double perovskite Ca₂InOsO₆ by r²SCAN -> V/N 12.2 Å³ per atom
SrNi12B6 [R-3m] by r²SCAN -> density 7.39 g/cm³, energy above the lowest-energy combination of other phases -55 meV/atom, cohesive energy (E_coh) 5.34 eV atom⁻¹, D(E_F) 0.47 per eV per atom
LaZn₄ [I4/mmm, #139] by PBE -> shear modulus 27 GPa, Young's modulus (Y) 72 GPa
NbWMo₂ [Fm3̄m, #225] by PET-OMAD-S (machine-learned potential) (remark: without LO-TO splitting) -> top zone-centre optical mode 237 cm^-1
CdCl₂ [R3̄m, #166] by PBE+D3(BJ) -> a-axis lattice constant 3.864 Å, lattice constant c 17.56 Å, density 4.021 g/cm³, nearest-neighbor distance averaged over all atoms 2.657 Å, shortest Cl–neighbor distance in the first coordination shell 2.657 Å, longest Cl bond length in the first coordination shell 2.657 Å [observed: a = 3.85, c = 17.46 Å (CdCl2 type), density 4.05 g/cm³ (hexagonal)]
Ba₂ZnAs₂ [Ibam, #72] by HSE06 -> computed minimum direct band gap 1.32 eV
Zr3Al [Pm-3m], at 8 GPa by PBEsol (remark: doubtful) -> electron-phonon coupling parameter 0.403
TiMoGe [P3m1, #156] by PBE -> E_f -0.02 eV atom⁻¹
Hg(OH)F [Pmn21] by optB86b-vdW -> E_f -1.04 eV atom⁻¹
Sr₂BN₂(N₃) [C2/m, #12] by HSE06 -> computed energy band gap 3.57 eV
ordered K₀.₅Na₀.₅MgAs [P4mm, #99] by r2SCAN+rVV10 -> pressure coefficient of the mean refractive index -9.92 10⁻³ per GPa, max. stress optical coefficient (SOC) 20.28 per TPa, maximum acousto-optical figure of merit n⁶p²/(ρv³) for longitudinal sound waves 12.97 10⁻¹⁵ s³/kg
D022 VAl₃ [I4/mmm, #139] by MACE-MPA-0 (machine-learned potential) -> V/N 14.2 Å³ per atom
TaWB₄ [P6₃mc, #186] by r²SCAN -> density 12.00 g/cm³, cohesive energy (E_coh) 7.31 eV atom⁻¹, D(E_F) 0.24 per eV per atom
ordered Sr₀.₅Ca₀.₅PbTe₂ [P4/mmm, #123] by r2SCAN, quasi-harmonic to first order -> r2SCAN-calculated average linear thermal expansivity at T = 300 K 21.7 ppm/K, r2SCAN Grüneisen parameter γ at 300 K 2.21
Sr2MgWO6 [I4/m] by PBE (remark: doubtful: it includes the strain energy of another functional's geometry) -> E_f -2.78 eV atom⁻¹
NiBi₆Br [Cm, #8] by r2SCAN+rVV10, from the Fermi surface -> ⟨ħω_p⟩ 2.23 eV
Sr₂AcN₂Cl [P3̄m1, #164] by r²SCAN (remark: without LO-TO splitting) -> top zone-centre optical mode 453 cm^-1
SmNiO₃ [Pnma, #62] by PBE -> V/N 11.2 Å³ per atom [observed: volume 10.96 Å³/atom (diffraction)]
CsPt2Ga2 [I4/mmm] by r²SCAN -> density 8.25 g/cm³, cohesive energy (E_coh) 3.95 eV atom⁻¹, D(E_F) 0.48 per eV per atom
LiI [P63/mmc] by HSE06 -> computed energy band gap 5.27 eV [observed: LiI (NaCl structure, Fm-3m): band gap 6.1 eV]
BaPtS2 [Cmcm] by r2SCAN+rVV10 -> E_f -1.41 eV atom⁻¹
NaTl2F4 [C2/m], (110) surface by r2SCAN+rVV10 -> surface formation energy 0.39 J m-2
YIn(AsO4)2 [I-4m2] by HSE06 -> computed minimum direct band gap 4.55 eV, density 5.28 g/cm³, energy above the lowest-energy combination of other phases 34 meV/atom
Na₅AuBi₂ [C2/m, #12] by r²SCAN -> total magnetic moment per atom 0.00 Bohr magnetons per atom